First-principles data

orthorhombic MgIr2Sn2 (Pmmn, no. 59) was studied in SevenNet-l3i5 (machine-learned potential) (remark: without LO-TO splitting), where its highest zone-center phonon frequency equals 273 cm⁻¹. monoclinic YCu3V4O12 (C2/m, no. 12) was studied in r2SCAN+U, where its permittivity at 633 nm (ε1) equals 4.7 and its permittivity at 633 nm (ε2) equals 3.8. Conduction electrons in monoclinic Ca4GeN4 (P21/c, no. 14) was studied in HSE06 with spin–orbit coupling, where its highest power factor over relaxation time (300 K) equals 2.5 ×10¹⁰ W/(m K² s), its highest power factor over relaxation time (600 K) equals 6.6 ×10¹⁰ W/(m K² s) and its highest power factor over relaxation time (900 K) equals 11 ×10¹⁰ W/(m K² s). orthorhombic LaCu6Au6 (Immm, no. 71) was studied in DFT-r2SCAN, where its mean Bader charge (La) equals 1.73 e, its mean Bader charge (Cu) equals 0.19 e and its mean Bader charge (Au) equals -0.47 e. orthorhombic Zr4CN (Cmmm, no. 65) was studied in PET-OMAD-S (machine-learned potential), where its lowest optical phonon at the zone centre (negative if imaginary) equals 38.64 cm⁻¹. a (101)-oriented tetragonal Mg4Sc5Rh surface (P4/mmm, no. 123) (slab thickness = 9.6 Å) was studied in r2SCAN+rVV10, where its surface energy equals 1.42 J/m². Within DFT-r2SCAN, tetragonal KRh2SbAs (I4mm, no. 107) is found to have a resistivity times mean free path along worst axis of 157 ×10⁻¹⁶ Ω m². rhombohedral Mg2ZnMoO6 (R3, no. 146) was studied in DFT-r2SCAN, where its hole mass (in the ab plane) equals 1.3 m_e and its hole mass (along c) equals 17 m_e. tetragonal Ni3Sb (I4/mmm, no. 139) was studied in MACE-MPA-0 (machine-learned potential), where its volume equals 12.8 Å³ per atom. As measured, Ni3Sb (Pmmn) has a volume of 13.02 Å³/atom (diffraction). tetragonal NbNiIrAl (I-4m2, no. 119) was studied in r2SCAN with spin–orbit coupling, where its orbital moments (spins along a, Nb) equals -0.006 μB and its orbital moments (spins along a, Ni) equals 0.023 μB. Within AK13, tetragonal HgPbSe2 (P-4m2, no. 115) (in the HgPbS2 lattice) is found to have a calculated band gap of 0.91 eV. hexagonal Zr2N2S (P63/mmc, no. 194) was studied in DFT-r2SCAN, where its mean phonon frequency (Zr) equals 213 cm-1, its mean phonon frequency (N) equals 535 cm-1 and its mean phonon frequency (S) equals 252 cm-1.